We ran r2SCAN on the 99Ru Mössbauer spectrum of VCrRuGa (F-43m) and found that its isomer shift (IS) at the Ru site relative to Ru metal is -0.24 mm/s and its ruthenium nuclear quadrupole coupling e²Qq is 0.00 mm/s. We ran r2SCAN on RhPd₂Cu intermetallic (P4/mmm) and found that its magnetic polarization J is 0.39 T and its DOS spin polarization at EF is -43 %. When Cs1 F7 Rb2 Si1 (P4/mbm) is calculated with HSE06, the calculated smallest direct band-gap energy Eg,dir is 7.80 eV and the calculated Eg^SOC is 7.79 eV. We ran r2SCAN on rhodium iridium oxide (Rh₃IrO₆) (R3) and found that its mean atomic volume is 11 A^3/atom. We ran HSE06 with spin–orbit coupling on electron transport in barium yttrium copper selenide (BaYCuSe₃) (Cmcm) and found that its S (300 K, doping 1e+18 cm⁻³) is -418 μV/K, its S (300 K, doping 1e+19 cm⁻³) is -226 μV/K and its S (300 K, doping 1e+20 cm⁻³) is -76 μV/K. When barium bismuth aluminum oxide (BaBiAlO₄) (P2₁/m) is calculated with r2SCAN, the electron Fröhlich coupling constant is 3.87, the polaron binding energy for electrons is 174 meV and the average energy of the polar longitudinal-optic modes is 42 meV. When C1 Si3 Ta8 (P422) is calculated with r2SCAN, the wavenumber of the lowest-lying optical phonon at the Brillouin zone centre (negative if imaginary) is -58.18 cm^-1. We ran r2SCAN on Gd2S3-type Sc₂O₃ (calculated at 300 K) and found that its κL along a in a single 100 nm grain is 3.2 W/mK, its b-axis κph within one 100 nm crystallite is 5.9 W/mK and its grain-interior phonon thermal conductivity parallel to c at 100 nm grain size is 2.2 W/mK. When palladium zinc antimonide (Pd₆ZnSb) (P4/mmm) is calculated with r2SCAN, the Vzz(Zn) is -0.62 ×10²¹ V/m², the asymmetry parameter of the electric field gradient at Zn is 0.00, the magnitude of the Zn quadrupole coupling constant is 1.84 MHz, the frequency of the uppermost Zn NQR line is 0.553 MHz, the Vzz(Sb) is 0.82 ×10²¹ V/m² and the asymmetry parameter of the electric field gradient at Sb is 0.00. We ran HSE06 on BiMgIrO6 (P-31c) and found that its clamped-ion dielectric permittivity ε(∞) is 23.3, its n is 4.83, its optical birefringence is 3.478, its below-bandgap Fresnel reflectance is 0.432 and its electronic dipole polarizability is 22.7 Å³ per formula unit. We ran r2SCAN on LaMg₂In intermetallic (P4/mmm) and found that its Vzz(La) is 6.76 ×10²¹ V/m², its asymmetry parameter of the electric field gradient at La is 0.00, its magnitude of the La quadrupole coupling constant is 33.6 MHz, its frequency of the uppermost La NQR line is 7.21 MHz, its Vzz(Mg) is 0.66 ×10²¹ V/m² and its asymmetry parameter of the electric field gradient at Mg is 0.09. We ran BLYP on molybdenum bromide (MoBr₃) (Pmmn) (remark: it relaxed far from the starting structure) and found that its unit cell dimension a is 6.273 Å, its cell parameter along the b axis is 21.811 Å and its unit-cell parameter c is 12.548 Å. When it is measured, a = 6.06, b = 11.423, c = 6.595 Å (diffraction, on the paper's own axes). When CrRh₃ intermetallic (Pmmn) is calculated with r2SCAN, the average Cr Bader charge is 0.99 e and the average Rh Bader charge is -0.33 e. When vanadium molybdenum aluminum germanide (VMoAlGe₃) (Cm) is calculated with r2SCAN, the density is 7.348 g/cm3, the mean distance to the closest neighbouring atom is 2.641 Å, the unit cell dimension a is 8.295 Å, the cell parameter along the b axis is 4.619 Å, the unit-cell parameter c is 9.244 Å and the conventional-cell β is 90.28 °. When nickel rhodium arsenide (NiRhAs₆) (C2/m) is calculated with r2SCAN, the stiffness coefficient c44 is 64.2 GPa, the stiffness coefficient c55 is 75.7 GPa, the stiffness coefficient c66 is 59.3 GPa, the stiffness coefficient c15 is -8.1 GPa, the stiffness coefficient c25 is 1.2 GPa and the stiffness coefficient c35 is 6.6 GPa. When C₂H₄N₂O₄ (P1̄) is calculated with r²SCAN+rVV10, the stiffness coefficient c44 is 3.9 GPa, the stiffness coefficient c55 is 2.5 GPa, the stiffness coefficient c66 is 15.6 GPa, the stiffness coefficient c14 is 0.5 GPa, the stiffness coefficient c15 is 1.6 GPa and the stiffness coefficient c16 is -7.4 GPa.